DFT results

| compound | symmetry | functional | result | measured |
|---|---|---|---|---|
| NaTiVCl6 | C2/c | r2SCAN+U | Js 0.22 T | - |
| orthorhombic osmium diboride | - | PET-OMAD, Reuss's bound at 300 K, on a structure that the potential relaxed and DFT didn't | bulk modulus 290 GPa | bulk modulus = 343 GPa (equation of state) |
| Hf3GaC2 (0001) | P63/mmc | RPA, on RPBE's structures | CO adsorption energy E_ads calculated within the random-phase approximation (RPA) -2.40 eV | - |
| epsilon-Cu3Sn | Cmcm | r2SCAN meta-GGA | Cu 3d electron count per atom (filled states) 9.8; copper 3d band centre (filled states only, Fermi level at zero) -3.34 eV; Sn 5s electron count per atom (filled states) 1.5; tin 5s band centre (filled states only, Fermi level at zero) -8.08 eV; Sn 5p electron count per atom (filled states) 3.4; tin 5p band centre (filled states only, Fermi level at zero) -4.00 eV | - |